{"formula": "LaIrAsO", "sg": "P4/nmm, #129", "xc": "MACE-MPA-0 (machine-learned potential)", "formation energy per atom [eV per atom]": -1.92}
{"formula": "Cd0.75Mg0.25Te/MgSe0.125Te0.875, coherently strained to (001)-oriented CdTe", "xc": "HSE06+SOC", "CBM of MgSe0.125Te0.875 relative to Cd0.75Mg0.25Te [eV]": 0.627, "VBM of Cd0.75Mg0.25Te relative to MgSe0.125Te0.875 [eV]": 0.497, "computed bandgap of Cd0.75Mg0.25Te [eV]": 1.643, "computed bandgap of MgSe0.125Te0.875 [eV]": 2.767}
{"formula": "BaSnTeO6", "sg": "P312, #149", "xc": "r²SCAN", "volume per atom [A^3/atom]": 15.9}
{"formula": "BaSrBiAt", "sg": "R3m, #160", "xc": "r²SCAN+rVV10", "electric field gradient Vzz at At [×10²¹ V/m²]": -9.71, "astatine electric field gradient (EFG) asymmetry parameter": 0.00}
{"formula": "calcium pyroantimonate", "sg": "Imma, #74", "case": "at T = 300 K", "xc": "r²SCAN", "κL,a [W/(m K)]": 2.8, "phonon thermal conductivity along b [W/(m K)]": 3.4, "lattice thermal conductivity along the c axis [W/(m K)]": 2.5}
{"formula": "Al4NP2Sb", "sg": "P-4m2", "case": "-1.6% biaxial strain in the (110) plane", "xc": "MACE-MPA-0 (machine-learned potential)", "softest optical mode frequency at q = 0 (negative if unstable) [cm-1]": 66.68}
{"formula": "BaLaBiNiO6", "sg": "P1, #1", "xc": "r²SCAN+U", "electron band mass [m_e]": 0.49}
{"formula": "Sc4InSiC2", "sg": "P-6m2, #187", "xc": "r²SCAN", "CIE L*": 77, "color coordinate a*": 0.00, "yellowness (b*)": 12, "metric chroma C*ab": 12}
{"formula": "Y3Cu3Zn", "sg": "C2/m", "xc": "r²SCAN", "ρλ product along the least favorable axis [×10⁻¹⁶ Ω m²]": 30.5, "transport spin polarisation [%]": -4}
{"formula": "Y4Pd12Ga", "sg": "Im-3m, #229", "xc": "r²SCAN", "Ga 4p orbital occupancy per atom": 2.2, "normalized first moment of the occupied Ga 4p projected density of states about EF [eV]": -3.71}
{"formula": "SrLaAl2Si2", "sg": "P-3m1, #164", "xc": "PET-OMAD-S (machine-learned potential)", "formation energy per atom [eV per atom]": -0.49}
{"formula": "BaSrSi (100)", "sg": "Pnma, #62", "case": "Ba termination above Sr", "xc": "r²SCAN", "remark": "The ionisation energy lies outside the usual range, so it may be wrong", "computed band gap energy at the crystal face [eV]": 0.16}
{"formula": "Ba2CaSnS4 (001)", "sg": "P2/m, #10", "case": "half a layer of BaSn termination above S", "xc": "r²SCAN+rVV10", "direction-averaged surface stress (tensile positive) [N/m]": 0.2}
{"formula": "RhIrTe4", "sg": "P2/m, #10", "xc": "r²SCAN+rVV10", "bulk elastic modulus [GPa]": 61}
{"formula": "GeAsSe", "sg": "Pnna, #52", "xc": "PET-MAD-S 1.6+D3(BJ) (machine-learned potential)", "softest optical mode frequency at q = 0 (negative if unstable) [cm-1]": 23.41}
{"formula": "bismuth oxysulfide", "sg": "Pnnm, #58", "xc": "r²SCAN+rVV10", "volume per atom [A^3/atom]": 17.6}
{"formula": "TiCuSiAs", "sg": "P4/nmm, #129", "xc": "optB86b-vdW", "formation energy per atom [eV per atom]": -0.49}
{"formula": "YPtAsO", "sg": "P4/nmm, #129", "xc": "r²SCAN", "volume-specific absorption cross-section σ_abs/V of a small sphere in H₂O (400–700 nm) [μm²/μm³]": 8.1, "volume-specific absorption cross-section σ_abs/V of a small sphere in H₂O (700–1350 nm) [μm²/μm³]": 19}
{"formula": "Ba5Sb2OSe", "sg": "P4/mmm, #123", "xc": "r²SCAN+SOC", "remark": "The undoped crystal's own electrons and holes change the coefficient by 10 μV/K or more up to 10¹⁸ per cm³ at 900 K, and the second set's often at heavier doping and lower temperature too. Those values hang on the gap, and on giving electrons and holes the same relaxation time. r2SCAN usually makes a gap too narrow", "intrinsic σ/τ at 600 K [×10¹⁸ per Ω m s]": 0.0029, "intrinsic σ/τ at 900 K [×10¹⁸ per Ω m s]": 0.051}
{"formula": "CdZnF4", "sg": "I41/a", "xc": "a hybrid's calculation of manganese's light (HSE06 ΔSCF on r²SCAN+U's structure, scaled to measurement)", "photon energy of Mn(II) emission [eV]": 2.19}
{"formula": "AgPdF3", "sg": "P21/m, #11", "xc": "r²SCAN", "average net Bader charge per Ag atom [e]": 0.77, "average net Bader charge per Pd atom [e]": 1.12, "average net Bader charge per F atom [e]": -0.63}
{"formula": "Ag3OF2", "sg": "Pnma, #62", "xc": "r²SCAN", "electric field gradient Vzz at O [×10²¹ V/m²]": 4.14, "oxygen electric field gradient (EFG) asymmetry parameter": 0.78, "size of the O NMR quadrupolar coupling CQ [MHz]": 2.56, "position of the highest-frequency peak in the oxygen NQR spectrum [MHz]": 0.702}
{"formula": "HfZrTiSe6", "sg": "P312", "case": "at 2 GPa", "xc": "r²SCAN+D3(BJ)", "softest optical mode frequency at q = 0 (negative if unstable) [cm-1]": 63.87}
{"formula": "Na3Y2MnSe6", "sg": "C2/m", "xc": "HSE06", "computed direct band gap [eV]": 0.39}